* In2 S2 Se3 (Cm): r2SCAN+D3(BJ) volume 26 Å³/atom
* AsS2 (C2): HSE06+D3 volume 25 Å³/atom
* Fe5Ni3 (Fmmm): DFT-r2SCAN volume 11 Å³/atom
* Fe1 Si1 (Pm-3m), +2% biaxial strain parallel to (111): LAK volume 11 Å³/atom
* Ta1 Te2 (Cmc2_1): optB86b-vdW volume 27 Å³/atom [experimental value: Ta1 Te2 (C2/m): volume = 26.32 Å³/atom (diffraction)]
* Mg1 O4 V2 (I4_1/a): r2SCAN+U volume 11 Å³/atom [experimental value: Mg1 O4 V2 (Fd-3m): volume = 10.66 Å³/atom (diffraction)]
* N1 Pu1 Te1 (P4/nmm), +2% biaxial strain parallel to (001): DFT-PBEsol volume 19 Å³/atom
* Bi2 F6 O2 (P2_1/c): DFT-r2SCAN volume 15 Å³/atom
* Cd3 Pb1 S2 Se2 (Pmm2): PET-OMat-S (machine-learned potential) volume 30 Å³/atom
* Fe1 Mn5 (C2/m): DFT-r2SCAN volume 13 Å³/atom
* HfPdAl (Pnma): DFT-r2SCAN volume 17 Å³/atom
* As1 Se2 (P2_1): r2SCAN+rVV10 volume 26 Å³/atom
* Fe1 Mn2 Ti1 (F-43m): DFT-r2SCAN volume 13 Å³/atom
* Ge3 S2 Se2 Sn1 (R3m), -0.5% biaxial strain parallel to (0001): SG4 volume 21 Å³/atom
* Al5 Sb3 Se3 (Pmm2): DFT-r2SCAN volume 28 Å³/atom
* C1 O3 Sr1 (R3m), -2.25% biaxial strain parallel to (11-20): DFT-r2SCAN volume 12 Å³/atom [experimental value: unstrained C1 O3 Sr1 (Pnma): volume = 12.76 Å³/atom (diffraction)]
* I3 La3 Ru1 (P2_1/m): r2SCAN+rVV10 volume 36 Å³/atom [experimental value: volume = 36.19 Å³/atom (293 K, diffraction)]
* C1 Pt1 Sc3 (Pm-3m): DFT-r2SCAN volume 17 Å³/atom
* Cs3 F6 Ho1 (C2/m): DFT-r2SCAN volume 24 Å³/atom
* CuAu2SnTe4 (I-42m): r2SCAN+rVV10 volume 30 Å³/atom
* Na2 O6 Os1 Sr1 (P2_1/c): DFT-r2SCAN volume 13 Å³/atom
* C3 O1 Ti4 (Cmmm): DFT-HSE06 volume 10 Å³/atom
* CrCoGaC (P-3m1): DFT-r2SCAN volume 11 Å³/atom
* Ni1 O6 Se1 Sr1 (P312), pressure: 6 GPa: DFT (LDA) volume 11 Å³/atom